cubic Ta$_{3}$HfC$_{4}$ (Pm$\bar{3}$m) by PET-OMAD-S (machine-learned potential) → mean linear thermal expansion coefficient at 300 K 5.560 10⁻⁶/K, mean Grüneisen parameter at 300 K 1.768, heat capacity at constant pressure at 300 K 148.72 J/(mol K), entropy at 298.15 K 171.12 J/(mol K)
monoclinic ordered BaAl$_{0.5}$Ga$_{0.5}$SiH (Cm) by PET-OMAD-S (machine-learned potential) → mean linear thermal expansion coefficient at 300 K 15.11 10⁻⁶/K, mean Grüneisen parameter at 300 K 1.363, heat capacity at constant pressure at 300 K 76.40 J/(mol K), entropy at 298.15 K 104.20 J/(mol K)
Cd3HgSe4 (P-43m) by DFT (LDA) → mean linear thermal expansion coefficient at 300 K 2.463 10⁻⁶/K, mean Grüneisen parameter at 300 K 0.295, heat capacity at constant pressure at 300 K 192.48 J/(mol K), entropy at 298.15 K 350.80 J/(mol K)
rock-salt ScP (Fm-3m) by PET-OMAD-S (machine-learned potential) → mean linear thermal expansion coefficient at 300 K 11.38 10⁻⁶/K, mean Grüneisen parameter at 300 K 1.669, heat capacity at constant pressure at 300 K 44.84 J/(mol K), entropy at 298.15 K 46.88 J/(mol K)
zinc-blende ZnSe by DFT (PBEsol) → mean linear thermal expansion coefficient at 300 K 7.177 10⁻⁶/K, mean Grüneisen parameter at 300 K 0.809, heat capacity at constant pressure at 300 K 47.50 J/(mol K), entropy at 298.15 K 72.20 J/(mol K) [observed: linear thermal expansion coefficient = 7.57 10⁻⁶/K (CVD material), Grüneisen parameter = 0.75 (high-temperature value, thermal expansion), heat capacity = 50 J/(mol K) (298 K, experimental value from handbooks), standard entropy = 68.1 J/(mol K) (α, 298.15 K, Knudsen effusion)]
rhombohedral AgMg (R$\bar{3}$m) by DFT (PBEsol) → mean linear thermal expansion coefficient at 300 K 20.56 10⁻⁶/K, mean Grüneisen parameter at 300 K 2.024, heat capacity at constant pressure at 300 K 49.42 J/(mol K), entropy at 298.15 K 75.86 J/(mol K) [observed: AgMg (Pm-3m): heat capacity = 48.8 J/(mol K) (290 to 373 K); AgMg (Pm-3m): linear thermal expansion coefficient = 21 10⁻⁶/K (293 K)]
CaMg3S4 (Pm-3m) by PET-OMAD-S (machine-learned potential) → mean linear thermal expansion coefficient at 300 K 16.47 10⁻⁶/K, mean Grüneisen parameter at 300 K 1.811, heat capacity at constant pressure at 300 K 187.36 J/(mol K), entropy at 298.15 K 219.52 J/(mol K)
NaCl-type sodium hydride (NaH) by PET-OMAD-S (machine-learned potential) (remark: doubtful) → mean linear thermal expansion coefficient at 300 K 46.16 10⁻⁶/K, mean Grüneisen parameter at 300 K 1.458, heat capacity at constant pressure at 300 K 36.68 J/(mol K), entropy at 298.15 K 39.26 J/(mol K) [observed: linear thermal expansion coefficient = 64 10⁻⁶/K (300 to 673 K), heat capacity = 36 J/(mol K) (298 K), standard entropy = 40 J/(mol K) (cubic, 298 K)]
Nb (Im-3m) by DFT (PBEsol) → mean linear thermal expansion coefficient at 300 K 7.278 10⁻⁶/K, mean Grüneisen parameter at 300 K 1.690, heat capacity at constant pressure at 300 K 25.08 J/(mol K), entropy at 298.15 K 35.34 J/(mol K) [observed: linear thermal expansion coefficient = 7.2 10⁻⁶/K (mean up to 100 C), Grüneisen parameter = 1.58, heat capacity = 24.89 J/(mol K) (298.15 K), standard entropy = 36.5 J/(mol K) (bcc, 298 K, marked uncertain)]
cubic Pb$_{3}$CaTe$_{4}$ (Pm$\bar{3}$m) by DFT (PBEsol) → mean linear thermal expansion coefficient at 300 K 17.96 10⁻⁶/K, mean Grüneisen parameter at 300 K 1.937, heat capacity at constant pressure at 300 K 202.80 J/(mol K), entropy at 298.15 K 411.04 J/(mol K), birefringence (extraordinary less ordinary index) 0.000
AlB2-type TaB2 (P6/mmm) by PET-OMAD-S (machine-learned potential) → mean linear thermal expansion coefficient at 300 K 7.975 10⁻⁶/K, mean Grüneisen parameter at 300 K 2.074, heat capacity at constant pressure at 300 K 51.00 J/(mol K), entropy at 298.15 K 48.72 J/(mol K) [observed: linear thermal expansion coefficient = 8.4 10⁻⁶/K (293 to 1923 K), heat capacity = 48.12 J/(mol K) (AlB2 type), standard entropy = 46 J/(mol K) (hexagonal, 298 K)]
rock-salt ZrC (Fm-3m), at 3 GPa by DFT (PBEsol) → mean linear thermal expansion coefficient at 300 K 5.024 10⁻⁶/K, mean Grüneisen parameter at 300 K 1.523, heat capacity at constant pressure at 300 K 37.56 J/(mol K), entropy at 298.15 K 32.34 J/(mol K) [observed: ZrC (Fm-3m) at ambient pressure: heat capacity = 38 J/(mol K); ZrC (NaCl type, Fm-3m) at ambient pressure: linear thermal expansion coefficient = 6.6 10⁻⁶/K (283 to 773 K); ZrC (cubic, Fm-3m) at ambient pressure: standard entropy = 33.3 J/(mol K) (298 K)]
tetragonal ordered Al$_{0.5}$Ga$_{0.5}$Sb (P$\bar{4}$m2) by DFT (PBEsol) → mean linear thermal expansion coefficient at 300 K 5.182 10⁻⁶/K, mean Grüneisen parameter at 300 K 0.618, heat capacity at constant pressure at 300 K 46.70 J/(mol K), entropy at 298.15 K 72.00 J/(mol K)
hexagonal Zn$_{3}$Li (P6$_{3}$/mmc) by PET-OMAD-S (machine-learned potential) → mean linear thermal expansion coefficient at 300 K 33.97 10⁻⁶/K, mean Grüneisen parameter at 300 K 2.375, heat capacity at constant pressure at 300 K 98.44 J/(mol K), entropy at 298.15 K 133.32 J/(mol K)
Zn3CdSe4 (Cm) by DFT (PBEsol) → mean linear thermal expansion coefficient at 300 K 5.881 10⁻⁶/K, mean Grüneisen parameter at 300 K 0.645, heat capacity at constant pressure at 300 K 190.88 J/(mol K), entropy at 298.15 K 307.20 J/(mol K)
Mg4Ag4Bi3Sb (P-43m) by PET-OMAD-S (machine-learned potential) → mean linear thermal expansion coefficient at 300 K 19.21 10⁻⁶/K, mean Grüneisen parameter at 300 K 1.915, heat capacity at constant pressure at 300 K 300.0 J/(mol K), entropy at 298.15 K 520.8 J/(mol K)